First-principles data

crystal  symmetry  system  method  average volume per atom [Å³/atom]  measured
tetragonal Th₂N₂Te  #139  -  r²SCAN+rVV10  21.9  volume 21.81 Å³/atom (diffraction)
rhombohedral CaGeN₂  #166  -  PBEsol  17.2  -
monoclinic strontium yttrium selenide SrY₂Se₄  #10  -  r²SCAN+rVV10  29.9  -
zinc oxide ZnO  -  ε_[0001] = +2%, uniaxial  PBEsol  11.9  unstrained ZnO (P63mc): volume 11.90 Å³/atom (298 K, diffraction)
tetragonal hafnium tantalum carbide HfTaC₂  #123  -  PBEsol  11.5  -
BaZnOS  Cmcm  -  r²SCAN+rVV10  19.2  volume 19.47 Å³/atom (240 K, diffraction)
hcp Sc  #194  at 4 GPa  PBE  23.1  Sc (P63/mmc) at ambient pressure: volume 25.00 Å³/atom (diffraction)
double perovskite LuCa₂SbO₆  -  -  r2SCAN  12.8  -